Laboratory data

La3Sn4 (Cmcm, 28 atoms per cell, single crystal, single-crystal X-ray diffraction) was studied experimentally, and its volume of the unit cell equals 851.2 Å³.
CeVO4 (I41/amd, Z = 4, diffraction) was studied experimentally, and its volume of the unit cell equals 355.8 Å³.